DFT results

Task: estimate the r2SCAN meta-GGA result for CaPtSb [Pnma].
Answer: formation energy from the elements -1.09 eV atom⁻¹

In the lab, CdTiO3 (orthorhombic, Pnma) shows a density of 6.5 g/cm³ (298 K). In the lab, CdTiO3 (phase not stated) shows a band gap of 2.8 eV. In the lab, CdTiO3 (Pnma) shows a band gap of 2.8 eV (powder, diffuse reflectance).
Q: What does r²SCANh give for CdTiO3 [No. 26]?
A: The calculated smallest valence-to-conduction band separation at the same k-point is 3.71 eV, the calculated fundamental gap including spin–orbit effects is 3.70 eV, the calculated density is 6.33 g/cm3 and the ΔE vs. competing phases is 27 meV atom⁻¹.

Task: estimate the PBEsol+DMFT result for MgNi2Ga [No. 123].
Answer: maximum PM-phase persistent d-shell moment 0.065 μB, highest instantaneous on-site magnetic moment of the d electrons 0.920 μB and mass enhancement m*/m 1.249

Q: What does HSE06 hybrid DFT give for Dy on Ge's site in alpha-GeTe [R3m] (remark: further charges may be stable; 4f levels left out)?
A: The transition level ε(0/+1) measured from the VBM is 0.73 eV and the transition level ε(0/+1) measured down from the CBM is 0.00 eV.